Simulation summary

ethenetetracarbonitrile (P21/c) by r²SCAN+D3(BJ) (remark: doubtful) => unit cell dimension b 6.023 angstrom [expt.: b = 6.214 Å (295 K, diffraction, on the paper's own axes)]
C4Cl6 (C2/m) by HSE06+D3 (remark: doubtful: two programs disagree under rVV10) => unit cell dimension b 11.17 angstrom